Simulation summary

Calculations on orthorhombic K$_2$TlI$_3$ (Immm) with r2SCAN+rVV10 yield a volume of 42.7 Å³/atom. Calculations on rhombohedral thallium bismuth disulfide (TlBiS$_2$) (R-3m) with HSE06 with spin-orbit coupling where it matters, averaged at 300 K, over all directions yield a mean hole mass in HSE06 of 0.23 mₑ. With r2SCAN with HSE06's shift, we obtain for Al$_{0.95}$Sr$_{0.05}$O$_{1.48}$ glass (remark: a learned potential made the glass) a calculated Tauc gap of 5.456 eV and a refractive index at 633 nm of 1.683. Calculations on tetragonal ordered In$_{0.6}$Al$_{0.4}$P (I-4m2) ((001) biaxial strain, ε = +1%) with PET-OMat-S (machine-learned potential) yield an energy relative to the unstrained cell of 1.439 meV/atom and a mean in-plane stress, positive in tension of 0.938 GPa. With the study of doping limits (r2SCAN, against HSE06's band edges), we obtain for monoclinic Zn$_2$Ge$_2$AsP$_3$ (C2) a n-type doping limit below the conduction-band bottom of 0.48 eV and a p-type doping limit above the valence-band top of -0.20 eV. With DFT (r2SCAN), we obtain for Sc4Rh3Au (Pmmm) a states at Fermi level with spin-orbit coupling of 0.49 per eV per atom. With DFT (r2SCAN), we obtain for tetragonal Ti$_2$NiPdCu$_2$Ga$_2$ (P-4m2) an interband ε2 (0.5 eV) of 19, an interband ε2 (0.75 eV) of 35, an interband ε2 (1 eV) of 36, an interband ε2 (1.25 eV) of 32, an interband ε2 (1.5 eV) of 23 and an interband ε2 (2 eV) of 14. With DFT-PBEsol, we obtain for rhombohedral Mg$_2$MoInO$_6$ (R3) ((0001) biaxial strain, ε = +2%) a magnetic moment of 0.10 μB/atom. With DFT (r2SCAN), we obtain for AuCrSnSe3 (Cmcm) (at 300 K) a frequency below which heat is carried (50%) of 28 cm-1 and a frequency below which heat is carried (90%) of 109 cm-1. With r2SCAN+rVV10 shifted to the HSE06 gap, we obtain for triclinic C$_4$H$_{12}$B$_{10}$O$_4$ (P-1) an onset of direct absorption at 1 per μm of 6.56 eV, a calculated onset above band gap of 0.40 eV, an onset of direct absorption at 10 per μm of 7.00 eV, a direct absorption at 589 nm of 0.00 per μm and an efficiency of an ideal solar cell 0.5 μm thick by direct absorption of 0.0 %. With revPBE+D3, we obtain for orthoferrite SmFeO3 (Pnma) (remark: 4f moments left out) a spin moment of Fe of 3.56 μB. As measured, SmFeO3 (Pnma) has an ordered moment of 3.692 μB (single crystal, for Fe, single-crystal neutron diffraction at 300 K). With hybrid DFT (HSE06), we obtain for monoclinic Ti$_3$TaFe$_2$NiIrAs$_4$ (Cm) a calculated band gap of 1.14 eV.